Calculated properties

Ba2AlSbO6 (Fm-3m) was studied in HSE06, where its calculated minimum direct energy gap equals 3.43 eV, its calculated electronic band gap Eg with SOC included equals 3.43 eV, its theoretical density equals 6.87 g/cc and its energy relative to competing phases equals 43 meV/atom. β-Ge3N4 (P63/m) was studied in r²SCAN, where its calculated minimum direct energy gap equals 2.67 eV. Cs3ZnCl5 (I4/mcm) was studied in HSE06, where its calculated minimum direct energy gap equals 5.88 eV. KLu3O5 (Pmn21) was studied in r2SCANh, where its calculated minimum direct energy gap equals 5.28 eV and its theoretical density equals 8.19 g/cc. zinc-blende MnSe (F-43m) was studied in HSE06, where its calculated minimum direct energy gap equals 3.22 eV. In experiments on MnSe (F-43m), the band gap is 3.4 eV (film). Within HSE06, CuScTe2 (Cc) is found to have a calculated minimum direct energy gap of 0.78 eV and a theoretical density of 5.68 g/cc. Within r²SCAN, LiSiBO4 (#20) is found to have a calculated minimum direct energy gap of 7.00 eV. Li2SnSe3 (P-31m) was studied in HSE06, where its calculated minimum direct energy gap equals 1.67 eV. cubic perovskite CsPbBr3 was studied in r2SCAN+rVV10, where its calculated minimum direct energy gap equals 1.89 eV. Within HSE06, Be4MnN4F (#82) is found to have a calculated minimum direct energy gap of 2.97 eV. BiVO4 (C2) was studied in PBE, where its calculated minimum direct energy gap equals 3.03 eV. NiCr2Se2S2 (#12) was studied in HSE06, where its calculated minimum direct energy gap equals 1.70 eV and its theoretical density equals 5.14 g/cc. Within r²SCAN, RbAgC2 (P4/mmm) is found to have a calculated minimum direct energy gap of 2.95 eV. Cs2NaAgCl6 (I4/mmm) was studied in HSE06, where its calculated minimum direct energy gap equals 1.07 eV. TlRuO3 (#148) was studied in HSE06, where its calculated minimum direct energy gap equals 2.16 eV and its theoretical density equals 6.06 g/cc. Within HSE06, WTeSe (#8) is found to have a calculated minimum direct energy gap of 1.58 eV. InS (#58) was studied in r²SCAN, where its calculated minimum direct energy gap equals 2.12 eV. When InS (Pnnm) is measured, the smallest direct gap is 2.58 eV (orthorhombic, single crystal, 10 K, optical absorption). Within r2SCAN0, K3AcBr6 (#146) is found to have a calculated minimum direct energy gap of 6.86 eV, a theoretical density of 3.31 g/cc and an energy relative to competing phases of 43 meV/atom. Sr2Sn (#62) was studied in HSE06, where its calculated minimum direct energy gap equals 0.58 eV, its theoretical density equals 4.23 g/cc and its energy relative to competing phases equals -70 meV/atom. As measured, it has a density of 4.29 g/cm³ (NiSiTi type, X-ray diffraction). Within HSE06, AuSbS (Pca21) is found to have a calculated minimum direct energy gap of 0.91 eV. Within optB86b-vdW, BiTeI (#164) is found to have a calculated minimum direct energy gap of 0.77 eV. Within HSE06, K3BeF5 (#140) is found to have a calculated minimum direct energy gap of 8.78 eV. orthorhombic BaVS3 (#36) was studied in HSE06, where its calculated minimum direct energy gap equals 1.43 eV. NH4F (P-43m) was studied in HSE06, where its calculated minimum direct energy gap equals 8.93 eV.